Simulation summary

* Sc2Ru3Ir (R-3m, #166): PBEsol+DMFT γ 14.550 mJ/(mol K²)
* Fe5Al4Si (P4/mmm, #123), -1.5% (110) biaxial strain: PBEsol+DMFT γ 43.20 mJ/(mol K²)
* Ta3Ti2CN4 (P-6m2, #187): PBEsol+DMFT γ 11.04 mJ/(mol K²)
* Cr3Pd2 (Fmmm): PBEsol+DMFT γ 14.635 mJ/(mol K²)
* La2NiGa6 (111) (Fm-3m, #225), 10.2-Å-thick slab: PBEsol+DMFT γ 11.817 mJ/(mol K²)
* Zr3Ti3GaBi2 (P-62m, #189): PBEsol+DMFT γ 5.373 mJ/(mol K²)
* HfMoZr2Se8 (C2/m, #12): PBEsol+DMFT γ 28.26 mJ/(mol K²)
* LaNiO3 (P4/mbm): PBEsol+DMFT γ 9.535 mJ/(mol K²) [experimental value: LaNiO3 (R-3c): Sommerfeld coefficient = 11.7 mJ/(mol K²) (on a single crystal)]
* B31 nickel monosilicide (NiSi): PBEsol+DMFT γ 1.178 mJ/(mol K²) [experimental value: Sommerfeld coefficient = 1.73 mJ/(mol K²)]
* TiNiCuAl (P-6m2, #187), fixed ZrNiCuAl cell: PBEsol+DMFT γ 11.372 mJ/(mol K²)
* Pd3In (Pm-3m), +1.2% biaxial strain in the (110) plane: PBEsol+DMFT γ 4.556 mJ/(mol K²)
* MoRu6 (C2/m, #12): PBEsol+DMFT γ 21.833 mJ/(mol K²)